Computed values

compound	symmetry	system	method	result	lab value
rhombohedral RbYSe2	R-3m	-	r²SCAN+rVV10	mass per unit volume 4.57 g/cm3; cohesive energy of the solid 4.69 eV atom⁻¹	-
tetragonal Pd6PbBi	P4/mmm	-	r2SCAN meta-GGA	mass per unit volume 12.84 g/cm3; ΔE vs. competing phases 9 meV atom⁻¹; cohesive energy of the solid 3.98 eV atom⁻¹; density of states at the Fermi level 0.38 per eV per atom	-
CaMgRh3Si	R-3m	-	r2SCAN meta-GGA	mass per unit volume 6.88 g/cm3; cohesive energy of the solid 4.79 eV atom⁻¹; density of states at the Fermi level 0.46 per eV per atom	-
KHgAs	P63/mmc	-	r2SCAN meta-GGA	mass per unit volume 5.83 g/cm3; ΔE vs. competing phases -43 meV atom⁻¹; cohesive energy of the solid 1.85 eV atom⁻¹; density of states at the Fermi level 0.03 per eV per atom	-
tetragonal Ba2TeF2	I4/mmm	-	G0W0 with spin-orbit coupling	calculated energy band gap 3.92 eV	-
cubic CaCu3Pt4O12	Im-3	-	r2SCAN meta-GGA	atomic volume 10.6 Å^3/atom	volume = 10.50 Å³/atom (diffraction)
tetragonal Cr4BeGaSi2	I4/mcm	-	r2SCAN meta-GGA	atomic volume 12.5 Å^3/atom	-
monoclinic Ra2LaI4Br3	P2_1	-	r²SCAN, of the electrons alone	birefringence magnitude 0.040; refractive index 2.009	-
rutile iridium oxide	-	at a pressure of 1.5 GPa	DFT (PBEsol)	basal-plane resistivity due to electron-phonon scattering at 300 K 6.834 μΩ·cm; e-ph resistivity at 300 K (I ∥ c) 11.14 μΩ·cm; λ 0.156; electron mean free path at 300 K 16.51 nm	IrO2 (rutile, P42/mnm) at ambient pressure: resistivity = 28 μΩ cm (single crystal, in the basal plane, 300 K, resistivity), resistivity = 49 μΩ cm (single crystal, along c, 300 K, resistivity)
rhombohedral sodium hydrogen difluoride	R-3m	at a pressure of 6 GPa	DFT (PBEsol)	atomic volume 10.4 Å^3/atom	NaHF2 (R-3m) at ambient pressure: volume = 11.98 Å³/atom (diffraction)
tetragonal CdZn2SSe2	I-4m2	-	DFT (PBE)	conduction-band effective mass 0.10 m₀	-
tetragonal KCa2Fe4As4F2	I4/mmm	-	r2SCAN meta-GGA	ΔHf -1.37 eV atom⁻¹	-
HfC2	P6/mmm	on the lattice of HfB2	DFT (PBEsol)	mean nearest-neighbour (NN) spacing 2.036 Å; mean C-site bond distance (CN = 3) 1.805 Å	-
rhombohedral potassium lanthanum sulfide	R-3m	(0001)-plane biaxial strain: +4.5%, cell clamped out of plane	DFT (PBEsol)	lowest optical-branch frequency at the BZ center (negative for an imaginary mode) 76.72 cm^-1	-
ZrOs	Pm-3m	-	r2SCAN meta-GGA	mass per unit volume 13.33 g/cm3; cohesive energy of the solid 7.49 eV atom⁻¹; density of states at the Fermi level 0.185 per eV per atom	-
Ce2Ti3O9	P4/mmm	-	r²SCAN+U	mass per unit volume 5.38 g/cm3; ΔE vs. competing phases 28 meV atom⁻¹	-
tetragonal KTl4F5	I4/m	-	r2SCAN meta-GGA	mass per unit volume 7.40 g/cm3; ΔE vs. competing phases 37 meV atom⁻¹; cohesive energy of the solid 3.41 eV atom⁻¹	-
tetragonal BaBe2N2	I4/mcm	-	PET-OMAD-S (machine-learned potential)	isotropic average of the lattice thermal conductivity tensor at 300 K 9.162 W/(m·K); in-plane (⊥ c) lattice thermal conductivity at 300 K 12.08 W/(m·K); c-axis lattice thermal conductivity at 300 K 3.326 W/(m·K); average lattice thermal conductivity of the isotopically pure crystal at 300 K 9.201 W/(m·K)	-
periclase (magnesium oxide)	-	under biaxial strain of -1.6% in the (111) plane	GW (G0W0@PBE)	calculated minimum direct band gap 7.152 eV	unstrained MgO (Fm-3m): band gap = 7.8 eV (direct)
RbO3Cl	R3m	-	PBE+D3(BJ)	ΔHf -0.81 eV atom⁻¹	formation enthalpy = -0.8134 eV/atom (298 K)
trigonal AgTiS2	P-3m1	-	RPBE	ΔHf -0.78 eV atom⁻¹	-
zinc-blende gallium antimonide	F-43m	at a pressure of 1 GPa	MS2	calculated energy band gap 0.56 eV	GaSb (cubic, F-43m) at ambient pressure: band gap = 0.7 eV (300 K)
2H-tin disulfide	P-3m1	under biaxial strain of -1% in the (0001) plane	r²SCAN+D3(BJ)	conduction-band effective mass 0.43 m₀	-
α-tin monosulfide	Pnma	-	HSE06 hybrid DFT	calculated smallest direct gap 1.38 eV	smallest direct gap = 1.3 eV (orthorhombic)
tetragonal CuTaW2	P4mm	-	r2SCAN meta-GGA	average DOS within approximately ±0.2 eV of the Fermi level 0.395 states/eV per atom; Fermi-surface average of vF 3.836 10⁵ m/s; G_VRH 107.0 GPa; modulus of elasticity (Hill average) 281.0 GPa; elastic stiffness constant C11 387.6 GPa; elastic stiffness constant C12 198.1 GPa	-
tetragonal CsCdIBr2	P4/mmm	-	r²SCAN+rVV10	mass per unit volume 4.92 g/cm3; ΔE vs. competing phases 35 meV atom⁻¹; cohesive energy of the solid 2.65 eV atom⁻¹	-
diamond cubic silicon	Fd-3m	at a pressure of 1.5 GPa	DFT (PBEsol)	orientationally averaged electronic relative permittivity εr,∞ 13.31; isotropic average of the lattice thermal conductivity tensor at 300 K 127.7 W/(m·K); average lattice thermal conductivity of the isotopically pure crystal at 300 K 134.3 W/(m·K); static refractive index n(0) averaged over directions 3.648; optical anisotropy Δn (ne − no) 0.000	Si (Fd-3m) at ambient pressure: electronic permittivity = 11.8 (from refractive index extrapolated to long wavelength), refractive index = 3.4 (rounded); Si (diamond, Fd-3m) at ambient pressure: thermal conductivity = 1.5 W/(cm K)
hexagonal ordered BiIn0.5Ga0.5O3	P-6m2	-	rSCAN	hole conductivity effective mass (directional harmonic mean) 1.309 m₀	-
orthorhombic TlFeO2	Ima2	temperature: 800	PET-OMat, by classical dynamics at 300 K	linear thermal expansivity at 300 K by molecular dynamics using a universal machine-learned force field 20.2 ppm/°C	-
K2GeF6	P-3m1	-	HSE06 hybrid DFT	calculated smallest direct gap 8.76 eV	-
InGa3AlAs5	Cm	(010) surface, 4.1 Å film	HSE06@PBE	surface IP 5.70 eV	-
trigonal CaPbHgF6	P3m1	-	r²SCAN, of the electrons alone, at long wavelengths	refractive index 1.714; birefringence magnitude 0.003	-